Calculated properties

We ran DFT-r2SCAN on tetragonal Mg2PtAu4 (I4/mmm) (remark: metallic, and in good metals electrons carry most of the heat) and found that its bulk over shear modulus is 2.74, its longitudinal sound speed is 3.72 km/s, its transverse sound speed is 1.84 km/s, its mean sound speed is 2.07 km/s, its Debye temperature is 234 K and its minimum lattice thermal conductivity is 0.60 W/(m K).

When tetragonal HoTiSi (P4/nmm) is calculated with DFT-r2SCAN (remark: metallic, and in good metals electrons carry most of the heat), the bulk over shear modulus is 1.59, the longitudinal sound speed is 5.20 km/s, the transverse sound speed is 3.04 km/s, the mean sound speed is 3.37 km/s, the Debye temperature is 368 K and the minimum lattice thermal conductivity is 0.84 W/(m K).

We ran DFT-r2SCAN on CaNi2Zn10 (Fmmm) (remark: metallic, and in good metals electrons carry most of the heat) and found that its bulk over shear modulus is 2.40, its longitudinal sound speed is 4.54 km/s, its transverse sound speed is 2.35 km/s, its mean sound speed is 2.63 km/s, its Debye temperature is 321 K and its minimum lattice thermal conductivity is 0.86 W/(m K).

When triclinic Fe5W(PO4)6 (P1) is calculated with r2SCAN+U, the bulk over shear modulus is 3.14, the longitudinal sound speed is 7.20 km/s, the transverse sound speed is 3.40 km/s, the mean sound speed is 3.83 km/s, the Debye temperature is 493 K and the minimum lattice thermal conductivity is 1.5 W/(m K).

We ran DFT-r2SCAN on tetragonal CaIr2Al2 (P4/nmm) (remark: metallic, and in good metals electrons carry most of the heat) and found that its bulk over shear modulus is 3.06, its longitudinal sound speed is 4.58 km/s, its transverse sound speed is 2.19 km/s, its mean sound speed is 2.46 km/s, its Debye temperature is 279 K and its minimum lattice thermal conductivity is 0.72 W/(m K).

When hexagonal Hf2Fe3Al (P6_3/mmc) is calculated with DFT-r2SCAN (remark: metallic, and in good metals electrons carry most of the heat), the bulk over shear modulus is 1.59, the longitudinal sound speed is 5.07 km/s, the transverse sound speed is 2.96 km/s, the mean sound speed is 3.29 km/s, the Debye temperature is 399 K and the minimum lattice thermal conductivity is 1.0 W/(m K).

We ran DFT-r2SCAN on SrCrRhP2 (I-4m2) (remark: metallic, and in good metals electrons carry most of the heat) and found that its bulk over shear modulus is 1.92, its longitudinal sound speed is 5.06 km/s, its transverse sound speed is 2.80 km/s, its mean sound speed is 3.12 km/s, its Debye temperature is 352 K and its minimum lattice thermal conductivity is 0.85 W/(m K).

We ran DFT-r2SCAN on tetragonal PdAg2Zn3 (P4/mmm) (remark: metallic, and in good metals electrons carry most of the heat) and found that its bulk over shear modulus is 4.11, its longitudinal sound speed is 4.05 km/s, its transverse sound speed is 1.74 km/s, its mean sound speed is 1.96 km/s, its Debye temperature is 237 K and its minimum lattice thermal conductivity is 0.69 W/(m K).

We ran r2SCAN+rVV10 on rhombohedral magnesium indium selenide (R-3m) and found that its bulk over shear modulus is 2.20, its longitudinal sound speed is 3.33 km/s, its transverse sound speed is 1.77 km/s, its mean sound speed is 1.98 km/s, its Debye temperature is 196 K and its minimum lattice thermal conductivity is 0.42 W/(m K).

When RbMnF4 (P21/c) is calculated with r2SCAN+U, the bulk over shear modulus is 1.92, the longitudinal sound speed is 4.26 km/s, the transverse sound speed is 2.36 km/s, the mean sound speed is 2.63 km/s, the Debye temperature is 315 K and the minimum lattice thermal conductivity is 0.81 W/(m K).

We ran DFT-r2SCAN on monoclinic Y2ScZrAs4 (P2/m) (remark: metallic, and in good metals electrons carry most of the heat) and found that its bulk over shear modulus is 1.48, its longitudinal sound speed is 5.63 km/s, its transverse sound speed is 3.36 km/s, its mean sound speed is 3.72 km/s, its Debye temperature is 393 K and its minimum lattice thermal conductivity is 0.87 W/(m K).

When tetragonal Ba3Ir2Zn7 (I4/mmm) is calculated with DFT-r2SCAN (remark: metallic, and in good metals electrons carry most of the heat), the bulk over shear modulus is 2.77, the longitudinal sound speed is 3.31 km/s, the transverse sound speed is 1.63 km/s, the mean sound speed is 1.83 km/s, the Debye temperature is 183 K and the minimum lattice thermal conductivity is 0.41 W/(m K).

In the lab, MgO (Fm-3m) shows a transverse speed of sound of 6.03 km/s (295 K, Voigt-Reuss-Hill average of measured elastic constants). In the lab, MgO (periclase, Fm-3m) shows a longitudinal speed of sound of 9.661 km/s (polycrystal, 298 K, ultrasonic interferometry) and a Debye temperature of 940 K (approximate value). When MgO (Ibam) is calculated with DFT-r2SCAN, the bulk over shear modulus is 1.93, the longitudinal sound speed is 8.56 km/s, the transverse sound speed is 4.73 km/s, the mean sound speed is 5.27 km/s, the Debye temperature is 700 K and the minimum lattice thermal conductivity is 2.0 W/(m K).

We ran DFT-r2SCAN on La3Cu2Al4 (C2/m) (remark: metallic, and in good metals electrons carry most of the heat) and found that its bulk over shear modulus is 2.43, its longitudinal sound speed is 4.22 km/s, its transverse sound speed is 2.18 km/s, its mean sound speed is 2.44 km/s, its Debye temperature is 255 K and its minimum lattice thermal conductivity is 0.59 W/(m K).

When tetragonal YRhIn4Ga (P4/mmm) is calculated with DFT-r2SCAN (remark: metallic, and in good metals electrons carry most of the heat), the bulk over shear modulus is 1.94, the longitudinal sound speed is 4.16 km/s, the transverse sound speed is 2.30 km/s, the mean sound speed is 2.56 km/s, the Debye temperature is 273 K and the minimum lattice thermal conductivity is 0.62 W/(m K).

We ran DFT-r2SCAN on tetragonal ordered Zr0.5Ti1.5As (I4mm) (remark: metallic, and in good metals electrons carry most of the heat) and found that its bulk over shear modulus is 2.01, its longitudinal sound speed is 6.15 km/s, its transverse sound speed is 3.36 km/s, its mean sound speed is 3.75 km/s, its Debye temperature is 435 K and its minimum lattice thermal conductivity is 1.1 W/(m K).

When ScMgPt2 (P4/mmm) is calculated with DFT-r2SCAN (remark: metallic, and in good metals electrons carry most of the heat), the bulk over shear modulus is 2.88, the longitudinal sound speed is 4.27 km/s, the transverse sound speed is 2.08 km/s, the mean sound speed is 2.34 km/s, the Debye temperature is 273 K and the minimum lattice thermal conductivity is 0.72 W/(m K).

We ran DFT-r2SCAN on tetragonal SrMnIrSi2 (I-4m2) (remark: metallic, and in good metals electrons carry most of the heat) and found that its bulk over shear modulus is 1.23, its longitudinal sound speed is 4.95 km/s, its transverse sound speed is 3.09 km/s, its mean sound speed is 3.40 km/s, its Debye temperature is 388 K and its minimum lattice thermal conductivity is 0.91 W/(m K).

We ran DFT-r2SCAN on CsCl-type LuAu (remark: metallic, and in good metals electrons carry most of the heat) and found that its bulk over shear modulus is 2.61, its longitudinal sound speed is 3.36 km/s, its transverse sound speed is 1.69 km/s, its mean sound speed is 1.89 km/s, its Debye temperature is 203 K and its minimum lattice thermal conductivity is 0.48 W/(m K).

When rhombohedral DyCo12B6 (R-3m) is calculated with DFT-r2SCAN (remark: metallic, and in good metals electrons carry most of the heat), the bulk over shear modulus is 1.85, the longitudinal sound speed is 6.68 km/s, the transverse sound speed is 3.74 km/s, the mean sound speed is 4.17 km/s, the Debye temperature is 581 K and the minimum lattice thermal conductivity is 1.7 W/(m K).

When tetragonal LaYRh2B2N2 (P4mm) is calculated with DFT-r2SCAN (remark: metallic, and in good metals electrons carry most of the heat), the bulk over shear modulus is 2.38, the longitudinal sound speed is 6.24 km/s, the transverse sound speed is 3.24 km/s, the mean sound speed is 3.62 km/s, the Debye temperature is 454 K and the minimum lattice thermal conductivity is 1.3 W/(m K).

We ran DFT-r2SCAN on tetragonal Mg3Pd4In (I4/mmm) (remark: metallic, and in good metals electrons carry most of the heat) and found that its bulk over shear modulus is 3.90, its longitudinal sound speed is 4.37 km/s, its transverse sound speed is 1.91 km/s, its mean sound speed is 2.16 km/s, its Debye temperature is 254 K and its minimum lattice thermal conductivity is 0.71 W/(m K).

When orthorhombic Ti3RuO8 (Immm) is calculated with DFT-r2SCAN, the bulk over shear modulus is 2.21, the longitudinal sound speed is 8.89 km/s, the transverse sound speed is 4.72 km/s, the mean sound speed is 5.28 km/s, the Debye temperature is 718 K and the minimum lattice thermal conductivity is 2.1 W/(m K).

When monoclinic Ba2Te3O8 (C2/c) is calculated with r2SCAN+rVV10, the bulk over shear modulus is 2.15, the longitudinal sound speed is 2.43 km/s, the transverse sound speed is 1.30 km/s, the mean sound speed is 1.45 km/s, the Debye temperature is 150 K and the minimum lattice thermal conductivity is 0.33 W/(m K).

We ran r2SCAN+U on triclinic Cr4O3F9 (P1) and found that its bulk over shear modulus is 0.93, its longitudinal sound speed is 5.64 km/s, its transverse sound speed is 3.75 km/s, its mean sound speed is 4.10 km/s, its Debye temperature is 544 K and its minimum lattice thermal conductivity is 1.5 W/(m K).

When orthorhombic Sr2Ir2CuSi3 (Amm2) is calculated with DFT-r2SCAN (remark: metallic, and in good metals electrons carry most of the heat), the bulk over shear modulus is 1.64, the longitudinal sound speed is 5.10 km/s, the transverse sound speed is 2.95 km/s, the mean sound speed is 3.28 km/s, the Debye temperature is 366 K and the minimum lattice thermal conductivity is 0.86 W/(m K).

When monoclinic Ti2TeSe6 (C2/m) is calculated with r2SCAN+rVV10, the bulk over shear modulus is 1.84, the longitudinal sound speed is 3.32 km/s, the transverse sound speed is 1.86 km/s, the mean sound speed is 2.07 km/s, the Debye temperature is 212 K and the minimum lattice thermal conductivity is 0.46 W/(m K).

We ran DFT-r2SCAN on tetragonal ScNiBC (P4/nmm) (remark: metallic, and in good metals electrons carry most of the heat) and found that its bulk over shear modulus is 1.74, its longitudinal sound speed is 8.16 km/s, its transverse sound speed is 4.66 km/s, its mean sound speed is 5.17 km/s, its Debye temperature is 701 K and its minimum lattice thermal conductivity is 2.0 W/(m K).

When Cu2HgSnTe2S2 (C2) is calculated with r2SCAN+rVV10, the bulk over shear modulus is 2.82, the longitudinal sound speed is 3.78 km/s, the transverse sound speed is 1.85 km/s, the mean sound speed is 2.08 km/s, the Debye temperature is 211 K and the minimum lattice thermal conductivity is 0.49 W/(m K).

When ErSeI (Pmmn) is calculated with r2SCAN+rVV10, the bulk over shear modulus is 1.34, the longitudinal sound speed is 2.70 km/s, the transverse sound speed is 1.65 km/s, the mean sound speed is 1.82 km/s, the Debye temperature is 167 K and the minimum lattice thermal conductivity is 0.32 W/(m K).

When orthorhombic Ca5Mg2Zn (Pbam) is calculated with DFT-r2SCAN (remark: metallic, and in good metals electrons carry most of the heat), the bulk over shear modulus is 1.76, the longitudinal sound speed is 4.61 km/s, the transverse sound speed is 2.62 km/s, the mean sound speed is 2.91 km/s, the Debye temperature is 272 K and the minimum lattice thermal conductivity is 0.54 W/(m K).

We ran r2SCAN+rVV10 on monoclinic NaErCl4 (P2/c) and found that its bulk over shear modulus is 2.29, its longitudinal sound speed is 3.35 km/s, its transverse sound speed is 1.76 km/s, its mean sound speed is 1.97 km/s, its Debye temperature is 197 K and its minimum lattice thermal conductivity is 0.43 W/(m K).